Within r²SCAN+D3(BJ), a 2D sheet of Nb2HfSe6 in C2/m (1-layer) is found to have a cleaving energy of 0.44 J/m^2.
Within HSE06 hybrid DFT, carbon on the nitrogen site (CN) in amorphous Al50N50 (remark: this method failed its lab check in oxides; a learned potential made the glass) is found to have a σ of ε(+2/+1) − E_VBM over sites of 0.47 eV, a σ of ε(+1/0) − E_VBM over sites of 0.66 eV, a σ of ε(0/-1) − E_VBM over sites of 0.32 eV, a σ of ε(+2/0) − E_VBM over sites of 0.40 eV and a σ of ε(+1/-1) − E_VBM over sites of 0.43 eV.
Within r²SCAN + spin-orbit coupling, holes in the valence band of chalcopyrite In0.5Ga0.5P is found to have a Seebeck coefficient S at T = 900 K and doping concentration 1e+18 cm⁻³ of 684 uV/K, a Seebeck coefficient S at T = 900 K and doping concentration 1e+19 cm⁻³ of 486 uV/K, a Seebeck coefficient S at T = 900 K and doping concentration 1e+20 cm⁻³ of 292 uV/K and a Seebeck coefficient S at T = 900 K and doping concentration 1e+21 cm⁻³ of 121 uV/K.
Zn6AuMn in P4/mmm was studied in r2SCAN meta-GGA (remark: doubtful), where its spin polarization near EF equals -28.18 %.
SnGeSi2O8 in Immm was studied in PET-OMat-S (machine-learned potential), where its volume per atom equals 9.6 Å^3/atom.
Within r2SCAN meta-GGA, Pd5CaSi2 in Immm is found to have a spectral width of the hyperbolic regime of 0.00 eV and an interband ε2 averaged over 800–2500 nm of 37.
ScFeCr2O6 in R3 was studied in r2SCAN meta-GGA (remark: not the ground state), where its photon energy at which the absorption coefficient reaches 10 μm⁻¹ equals 2.742 eV, its spectral reflectance at 589 nm equals 20.73 %, its 589 nm refractive index equals 2.672, its extinction coefficient k at 589 nm equals 0.000, its 193 nm refractive index equals 2.098 and its extinction coefficient k at 193 nm equals 1.429.
AuSCl in P-1 was studied in r²SCAN+rVV10, where its effective mass of electrons (16° from the normal to the a–c plane) equals 0.16 m_e, its electron effective mass me* at 18° from c equals 0.33 m_e and its electron effective mass along a direction 20° from [1−1−1] equals 2.5 m_e.
MgCa3C4N8 in R-3m was studied in HSE06 hybrid DFT (remark: without LO-TO splitting), where its highest phonon wavenumber at q = 0 (without LO–TO splitting) equals 2118 1/cm.
Within r2SCAN meta-GGA, Sn3ZnCa2 in P6_3/mmc is found to have a plasma energy ħω_p of 1.40 eV, a Fermi velocity vF (rms) of 4.40 ×10⁵ m/s, a ρλ of 119 ×10⁻¹⁶ Ω m², a lowest Drude plasma frequency of 1.35 eV, a maximum plasma frequency of 1.48 eV and a resistivity–mean free path product along the best axis of 116 ×10⁻¹⁶ Ω m².
Cs2TiSe3 in Cmcm was studied in r²SCAN+rVV10, where its effective hole mass along the crystallographic c axis equals 0.22 m_e, its b-axis hole mass mh,b equals 6.2 m_e and its hole mass along the a-axis equals 45 m_e.
Measurements on Co2Nb (Fd-3m) find a volume of 12.95 Å³/atom (diffraction). Within MACE-MPA-0 (machine-learned potential), C15 Co2Nb is found to have a volume per atom of 12.8 Å^3/atom.
Within r²SCAN with HSE06 band edges, Cl on O's site in CsTa3O6(SeO3)2 in P-3m1 (site 6i at 0.49 0.51 0.82, in the growth that favours it most) is found to have a formation energy at the VBM for charge state +1 of -1.22 eV, a formation energy at the VBM for charge state 0 of 1.97 eV and a formation energy at the VBM for charge state -1 of 5.14 eV.
The (11-1) facet of HgAg2SiTeSe3 in Cm was studied in r²SCAN+rVV10 (remark: perhaps lowered by a distortion), where its surface energy σ equals 0.39 J/m^2.
InCuSrS3 in P2_1/m was studied in r²SCAN + spin-orbit coupling (remark: The undoped crystal's own electrons and holes change the coefficient by 10 μV/K or more up to 10¹⁸ per cm³ at 900 K, and the second set's often at heavier doping and lower temperature too. Those values hang on the gap, and on giving electrons and holes the same relaxation time. r2SCAN usually makes a gap too narrow. HSE06 gives these bands a gap of 1.67 eV), where its thermopower of the undoped material at 600 K assuming DOS-proportional scattering equals -761 uV/K and its thermopower of the undoped material at 900 K assuming DOS-proportional scattering equals -471 uV/K.
Within SG4, SnHg2GeAs4 in I-4 is found to have a calculated E_gap of 0.00 eV.
Within HSE06 + spin-orbit coupling, holes in the valence band of ZrHf2Se6 in C2/m is found to have a Seebeck coefficient S at T = 600 K and doping concentration 1e+18 cm⁻³ of 515 uV/K, a Seebeck coefficient S at T = 600 K and doping concentration 1e+19 cm⁻³ of 324 uV/K, a Seebeck coefficient S at T = 600 K and doping concentration 1e+20 cm⁻³ of 161 uV/K and a Seebeck coefficient S at T = 600 K and doping concentration 1e+21 cm⁻³ of 56 uV/K.
UAc2Cs2S6 in C2/m was studied in r²SCAN+rVV10, where its me* (DOS) equals 9.3 m_e, its effective density of states in the conduction band at 300 K equals 7.1e+20 per cm³, its spacing of the two lowest conduction bands in the spin channel of the CBM equals 0.00 eV, its energy separation to the opposite-spin conduction band minimum equals 0.74 eV, its hole effective mass equals 8.4 m_e and its valence-band density-of-states effective mass equals 7.3 m_e.
zinc germanate (Zn2GeO4) in I-42d was studied in HSEsol, where its heat of formation equals -1.71 eV per atom.
Co7(TeO3)4Br6 in C2/c was studied in r²SCAN+U, where its hull distance equals 0.0 meV atom⁻¹, its mass per unit volume equals 4.87 g/cm3 and its formation energy per atom including spin-orbit coupling equals -1.094 eV per atom.
Within r²SCAN+rVV10, NpRb2I4Br2 in C2/m is found to have a hull distance of 4 meV atom⁻¹, an E_coh per atom of 3.29 eV per atom and a mass per unit volume of 4.84 g/cm3.
NiP on Si(111) was studied in r²SCAN with HSE06 band edges (remark: this method failed its lab check), where its electron injection barrier equals 0.59 eV and its hole injection barrier equals 0.53 eV.
Nb6Mo5Ir in Immm was studied in r2SCAN meta-GGA, where its ρλ figure of merit along the worst transport axis equals 10.7 ×10⁻¹⁶ Ω m².
Within r²SCAN+rVV10, amorphous 48.5Al2O3·46.2HfO2·5.4Nb2O5 (remark: a learned potential made the glass) is found to have a mass density ρm of 5.635 g/cm3, an E-modulus of 154.601 GPa, a cation coordination number (mean) of 5.345, a mean bond length of 1.940 Å and a ΔEf of -3.346 eV per atom.